r2SCAN+rVV10 predicts that La2Cu2I [P-6m2] has a convex hull distance ΔE_hull of 0.0 meV atom⁻¹, an energy of cohesion of 4.31 eV atom⁻¹, a density ρ of 6.52 g/cm^3 and an energy of formation including the spin-orbit interaction of -0.671 eV atom⁻¹.
r2SCAN+U predicts that MgFe3Cr8O16 [P-4m2] has a magnesium phonon band centre of 348 cm-1, an iron phonon band centre of 191 cm-1, a chromium phonon band centre of 322 cm-1 and an oxygen phonon band centre of 483 cm-1.
r2SCAN+rVV10 gives Cd3MgS3Te [R3m] an electron effective mass of 0.18 m_e.
r²SCAN gives Cu3Sn4 [R-3m] an optical reflectivity R at 450 nm of 75 %, an optical reflectivity R at 550 nm of 79 %, an optical reflectivity R at 633 nm of 78 % and an optical reflectivity R at 650 nm of 78 %.
r²SCAN gives KNaBa2Sr5Si16 [P1] (non-spin-polarized) a formation enthalpy of -0.32 eV atom⁻¹.
r²SCAN predicts that Ba6Pd2AgAu [R3] has a formation enthalpy of -0.43 eV atom⁻¹.
r²SCAN gives YAgF4 [Cmmm] a m_h* (∥ c) of 2.9 m_e and a hole effective mass along the a axis of 8.5 m_e.
r2SCAN+rVV10 with HSE06 band edges gives a sulfur-on-cadmium antisite (S_Cd) in ordered Mg0.2Cd0.8S [I-4] (in the growth regime where the defect forms most readily) a formation energy for E_F in the middle of the band gap of 2.21 eV.
r²SCAN gives V12Pt3As [Pmmm] a largest sphere-integrated spin magnetisation of 0.45 Bohr magnetons.
r2SCAN+rVV10 gives Ba6AgN2 [C2/m] an elastic constant C11 of 12.6 GPa, an elastic constant C12 of 12.3 GPa, an elastic constant C13 of 7.4 GPa, an elastic constant C22 of 24.0 GPa, an elastic constant C23 of 15.2 GPa and an elastic constant C33 of 24.0 GPa.
r2SCAN+rVV10 predicts that C17H11FN4O3S2 [P-1] has a volume of 10.8 Å³ per atom.
r²SCAN gives Ca5FePb3 [P63/mcm] a formation enthalpy of -0.38 eV atom⁻¹.
HSE06 predicts that nickel replacing tantalum (Ni_Ta) in β-tantalum oxynitride [P21/c] (remark: further charges may be stable) has an E_ZPL (hole capture, initial charge -3) of 1.73 eV, a reorganisation energy λ for hole capture by a centre of charge -3 of 0.61 eV, an average phonon energy for hole capture in charge state -3 of 58 meV, a Huang–Rhys factor S (lower bound, hole capture, q = -3) of 10.6, a classical activation barrier to radiationless hole capture at a centre of charge -3 of 0.52 eV and a luminescence band maximum for radiative capture of a hole by the defect with charge -3 of 1.12 eV.
r2SCAN+SOC predicts that FeCo5 [P4/mmm] has a spin part of the magnetisation of 2.10 T.
r2SCAN+rVV10 predicts that P63/mmc Hf(10-10) on Fm-3m YN(100) has a shortest nearest-neighbor distance across the interface of 2.10 Å and a potential step due to the interface dipole of 1.32 eV.
HSE06 predicts that Mg2Cd2HgTe5 [Imm2] ((100) plane strained biaxially by +1.6%) has a computed E_gap of 1.65 eV.
r²SCAN gives Mg3Fe2Ga [Fd-3m] a net magnetic moment μ of 0.00 μB per atom.
r²SCAN predicts that YMo2Fe5Co5 [P-1] has a n(Y 4d) per atom summed over filled states of 2.3, an E_F-referenced center of mass of the occupied Y 4d partial DOS of -2.58 eV, a n(Mo 4d) per atom summed over filled states of 5.4, an E_F-referenced center of mass of the occupied Mo 4d partial DOS of -2.88 eV, a n(Fe 3d) per atom summed over filled states of 6.7 and an E_F-referenced center of mass of the occupied Fe 3d partial DOS of -2.88 eV.
r2SCAN with HSE06 band edges predicts that a zirconium interstitial (Zr_i) in zirconium oxysulfide (ZrOS) [P213] has an emission linewidth at room temperature for electron capture by the +3 charge state of 0.31 eV.
r²SCAN gives Sc2HfZr4 [R3m] a saturation magnetisation μ_0M_s of 0.019 T and a spin polarization at the Fermi level of -2 %.
r²SCAN predicts that AgInCr4S8 [F-43m] (at 600 K) has a κ_ph of 4.1 W/m-K, a κ_lat without phonon-isotope scattering of 4.1 W/m-K, a phonon thermal conductivity for a grain size of 100 nm of 2.4 W/m-K, a phononic thermal diffusivity of 1.9 mm²/s, a ρc_v of 2.09 MJ/(m³ K) and a heat-capacity-weighted phonon–phonon linewidth in per cent of frequency of 1.7.
r²SCAN gives CaLaGa [Cmcm] a free-carrier plasma frequency of 1.94 eV, a Fermi velocity v_F (rms) of 3.04 ×10⁵ m/s, a ρλ of 44.8 ×10⁻¹⁶ Ω m², a ħω_p,min of 1.39 eV, a largest principal plasma frequency of 2.37 eV and a resistivity scaling figure of merit ρλ for the best axis of 32.1 ×10⁻¹⁶ Ω m².
HSE06+D3 predicts that ZnAs2Te [R3m] has a volume of 24.6 Å³ per atom.
r2SCAN+rVV10 predicts that Cs2Hg2NpSe5 [P2/c] has a convex hull distance ΔE_hull of 0.0 meV atom⁻¹, an energy of cohesion of 3.26 eV atom⁻¹, a density ρ of 6.56 g/cm^3 and an energy of formation including the spin-orbit interaction of -1.119 eV atom⁻¹.
optB86b-vdW predicts that monoclinic AgCNS (remark: doubtful: it relaxed to a cell whose proportions differ from the given one's by over 8%) has a computed E_gap of 2.23 eV. In the lab, AgCNS (C2/c) shows a band gap of 3.4 eV (powder, nanostructure, diffuse reflectance).
r2SCAN+rVV10 predicts that a ZnGa2O4(111) [Fd-3m]/Zn2SnO4(011) [Imma] [spinel (111)] junction, lattice match 2 has an ideal work of separation of 2.02 J/m^2, a shortest nearest-neighbor distance across the interface of 1.79 Å and a potential step due to the interface dipole of -1.17 eV.
HSE06 gives MgSiF6 [P-31c] a computed min. direct gap of 10.36 eV and a computed electronic band gap E_g with SOC included of 10.33 eV.
r²SCAN gives RuNiCuAl2 [I4mm] a lattice parameter a of 2.960 Å, a c lattice constant of 14.15 Å, a density ρ of 7.428 g/cm^3, a mean distance to the closest neighbouring atom of 2.512 Å and a smallest interatomic separation of 2.496 Å.
HSE06 predicts that RbClF6 [R-3] has a volume of 16.2 Å³ per atom.
r²SCAN gives Pd8Bi [I4/mmm] a main component V_zz of the EFG tensor at Bi of 4.92 ×10²¹ V/m², a Bi quadrupolar asymmetry parameter η_Q of 0.00, an absolute value of eQV_zz/h at the bismuth nucleus of 50.2 MHz and a position of the highest-frequency peak in the bismuth NQR spectrum of 8.36 MHz.
r²SCAN gives Na2Ag3Zn [R-3m] an Ag 4d PDOS at E_F (states/eV/Ag atom) of 0.035 and a Zn 3d PDOS at E_F (states/eV/Zn atom) of 0.004.
MS-PBEl gives PdAu2InSb [P3m1] (on the lattice of PdNi2InSb) a density of states N(E) averaged over approximately E_F ± 0.2 eV of 0.237 states/eV per atom.